Simulation summary

CeIrSb in P3m1 by r²SCAN => crystallographic density D_x 10.82 g/cm^3, signed distance to the hull of all other phases (positive above) 115 meV atom⁻¹, E_coh 5.42 eV per atom, D(E_F) 0.49 per eV per atom
ferrous oxide (FeO) in P4/nmm by r²SCAN => magnetic moment per atom 0.00 μ_B/atom
Ga2AlAs3 in P3m1, +2% uniaxial strain along [11-20] by LDA => lowest Γ-point phonon frequency excluding acoustic modes (imaginary reported as negative) 55.72 cm^-1
WSiI2Cl5 in P21/m by r2SCAN+U+rVV10 => signed distance to the hull of all other phases (positive above) 33 meV atom⁻¹
Cu(AsF6)F in Imma, u: 1.0, j: 0.1, double counting: following, kelvin: 600 by PBEsol+DMFT at 600 K with U = 1 eV, J = 0.1 eV and no U on the anions, paramagnetic => m*/m_band (DMFT) 1.2, Sommerfeld coefficient γ per formula unit from DMFT 5.1 mJ/(mol K²), maximum persistent local magnetic moment along one axis in the paramagnetic state (DMFT) 0.3 μB, maximum DMFT instantaneous local moment √⟨m_z²⟩ 0.75 μB
Cu2CdTiSe4 in P-42m by r2SCAN+rVV10 => crystallographic density D_x 5.29 g/cm^3, E_coh 3.78 eV per atom
BAl2N3 in P-3m1 by PET-MAD-S 1.6 (machine-learned potential) => volume 7.3 Å^3/atom
zinc-blende SiGe in F-43m, -1.5% biaxial strain in the (001) plane by r²SCAN => E_strained − E_unstrained 5.263 meV atom⁻¹, average in-plane stress (tensile positive) -2.557 GPa
LaTaSiO6 in C222_1 by PBE => magnetic moment per atom 0.00 μ_B/atom
TaWNb2 in F-43m by SevenNet-l3i5 (machine-learned potential) => lowest Γ-point phonon frequency excluding acoustic modes (imaginary reported as negative) 103.1 cm^-1
LaBeSi in P6_3/mmc by PBE => crystallographic density D_x 4.79 g/cm^3, signed distance to the hull of all other phases (positive above) -33 meV atom⁻¹, E_coh 4.73 eV per atom, D(E_F) 0.76 per eV per atom
Cs2AgBr4 in I4/mmm by r2SCAN, for the best-conducting or the mean polarisation => lowest plasmon energy for the most conductive or the average polarisation 1.27 eV
CrN2 in Fd-3m by r²SCAN => volume 20.5 Å^3/atom
zinc-blende aluminium phosphide in F-43m, +1.2% biaxial strain in the (001) plane by PBEsol => volume 20.7 Å^3/atom
CdCo2Ge in Fm-3m by SCAN => density of states N(E) averaged over approximately E_F ± 0.2 eV 0.646 states/eV per atom, ⟨v_F⟩ 4.783 10⁵ m/s, spin polarization P close to the Fermi level -35.89 %, highest spin moment of any atom 1.060 μB
Y4Co2Ni2Sn in Immm by r²SCAN => maximum local magnetic moment 1.54 μB, magnetisation μ_0M 0.00 T, absolute value of the spin polarization at E_F 0.0 %, energy advantage of parallel spin alignment over the best alternative arrangement -33 meV per magnetic atom
CsAgTeO3 in P1 by r2SCANh => computed smallest direct gap 3.84 eV, crystallographic density D_x 5.03 g/cm^3, signed distance to the hull of all other phases (positive above) 81 meV atom⁻¹
lithium antimonide (Li3Sb) in Fm-3m by PET-OMat-S+D3(BJ) (machine-learned potential) => volume 16.0 Å^3/atom; vs experimental value: volume 17.64 Å³/atom (diffraction)
Cd2Si7P7Te2 in P-3 by r2SCAN+rVV10 => crystallographic density D_x 3.44 g/cm^3
NaPCO in R3m by SevenNet-0 (machine-learned potential) => lowest Γ-point phonon frequency excluding acoustic modes (imaginary reported as negative) 48.98 cm^-1
MgBe2F6 in I-42m by PBE => magnetic moment per atom 0.00 μ_B/atom
TaTiAl6 in Cmmm by PET-OMAD-S (machine-learned potential) => bulk modulus 113 GPa
Sc4Co7Ge6 in Im-3m, Si dopant on a Ge site, 8.33% Si by LDA => a-axis lattice constant 7.650 Å, average distance from the dopant site to its 5 nearest neighbors 2.333 Å, change in average atomic volume -0.399 %
orthorhombic barium hydride by HSE06 => computed smallest direct gap 4.42 eV